Ta2Ni5 (Ibam), (110) surface, no spin by r2SCAN meta-GGA → E$_{vac}$ − E$_{F}$ 4.6 eV
Mg3Sc2Co2 (C2/m) by DFT (PBEsol) → atomic volume 18 A^3/atom
Bi$_{2}$Pd$_{2}$TiMg (I-42d) by r2SCAN meta-GGA → mean Bader atomic volume of magnesium 6.7 Å³, mean Bader atomic volume of titanium 12.4 Å³, mean Bader atomic volume of palladium 24.5 Å³, mean Bader atomic volume of bismuth 30.8 Å³
In0.25Ga0.75N/In0.0625Al0.9375N on GaN(0001) by HSE06+SOC → conduction band step from In$_{0.25}$Ga$_{0.75}$N to In$_{0.0625}$Al$_{0.9375}$N 1.642 eV, calculated bandgap of In$_{0.25}$Ga$_{0.75}$N 2.295 eV, calculated bandgap of In$_{0.0625}$Al$_{0.9375}$N 4.718 eV
Al$_{3}$Mg$_{2}$Ge (R-3m) by r2SCAN meta-GGA → electric field gradient V$_{zz}$ at Mg -0.27 ×10²¹ V/m², η of the EFG at Mg 0.00, abs(C$_{Q}$) for Mg 1.30 MHz, highest nuclear quadrupole resonance frequency of magnesium 0.391 MHz, electric field gradient V$_{zz}$ at Al 1.13 ×10²¹ V/m², η of the EFG at Al 0.47
Rh$_{3}$Tb$_{2}$Si$_{5}$ (C2/c) by r2SCAN meta-GGA → interband part of Im ε(ω) at a photon energy of 3 eV 13, interband part of Im ε(ω) at a photon energy of 5 eV 11
Au$_{8}$Pt$_{2}$Pd (C2/m) by r2SCAN meta-GGA → plasma energy 5.37 eV, root mean square (RMS) electron velocity on the Fermi surface 8.17 ×10⁵ m/s, resistivity–mean free path product (ρλ) 15.0 ×10⁻¹⁶ Ω m², lowest plasma frequency ω$_{p}$ 4.85 eV, maximum Drude plasma frequency 6.15 eV, ρλ product along the best axis 12.1 ×10⁻¹⁶ Ω m²
Cu2PtSi (P4/nmm) by r2SCAN meta-GGA → net spin moment 0.0 Bohr magnetons per atom
Hf2Ni2Sb (P4/mbm) by r2SCAN meta-GGA → density of states at the Fermi level 0.32 per eV per atom
SbGaO$_{3}$ (Pcca) by r²SCAN+D3(BJ)-ATM → lowest Γ-point phonon frequency excluding acoustic modes (imaginary reported as negative) -103.2 cm^-1, average ε$_{∞}$ 4.717, orientationally averaged refractive index in the long-wavelength limit 2.172
GeSiC$_{2}$ (P-4m2) by r2SCAN meta-GGA → ρ$_{calc}$ 4.66 g/cm^3, decomposition energy ΔE$_{d}$ (compound minus competing phases) 200 meV per atom, E$_{coh}$ per atom 5.89 eV per atom
Al$_{7}$AuSr$_{2}$ (P4mm) by r2SCAN meta-GGA → shear elastic modulus 40.2 GPa, modulus of elasticity 100 GPa, Poisson's ratio σ 0.25, ρ$_{calc}$ 4.30 g/cm^3, bulk modulus of elasticity 66.1 GPa, universal elastic anisotropy (A$_{U}$) 0.19
baryte (BaSO$_{4}$) by DFT (PBEsol) → unit cell dimension a 8.848 Å, cell parameter along the b axis 5.420 Å, c 7.134 Å; vs experimental value: a = 8.879, b = 5.454, c = 7.154 Å (diffraction, on the paper's own axes)
La$_{4}$SrON$_{4}$ (I4/m), electron carriers by r²SCAN+SOC (remark: The undoped crystal's own electrons and holes change the coefficient by 10 μV/K or more up to 10¹⁸ per cm³ at 600 K and up to 10¹⁹ at 900 K, and the second set's often at heavier doping and lower temperature too. Those values hang on the gap, and on giving electrons and holes the same relaxation time. r2SCAN usually makes a gap too narrow. HSE06 gives these bands a gap of 1.31 eV) → Seebeck coefficient S at T = 900 K and doping concentration 1e+18 cm⁻³ -286 μV/K, Seebeck coefficient S at T = 900 K and doping concentration 1e+19 cm⁻³ -423 μV/K, Seebeck coefficient S at T = 900 K and doping concentration 1e+20 cm⁻³ -265 μV/K, Seebeck coefficient S at T = 900 K and doping concentration 1e+21 cm⁻³ -94 μV/K
C$_{6}$H$_{12}$Cl$_{2}$GeSe$_{2}$ (Cmc2$_{1}$), (010) face, H-terminated, with GeCSe$_{2}$ beneath, from the bulk band edges by HSE06 hybrid DFT → E$_{vac}$ − E$_{CBM}$ 1.6 eV
PbCa$_{3}$S$_{4}$ (Pmmm) by an optimally tuned hybrid (PBE-based, with a spin-orbit correction) → calculated E$_{g}$,dir − E$_{g}$,fund (OT hybrid functional) 0.00 eV